Calculated properties

crystal; symmetry; case; theory; band gap calculated with the PBEsol functional [eV]; experiment
Cu4 Ga3 Hg8 Rh1 S16; No. 82; compare: elements; GGA-PBEsol; 0.00; -
L12 Ni3In; -; compare: mixture; GGA-PBEsol; 0.00; Ni3In (P63/mmc): band gap = 0 eV (a metal, no gap)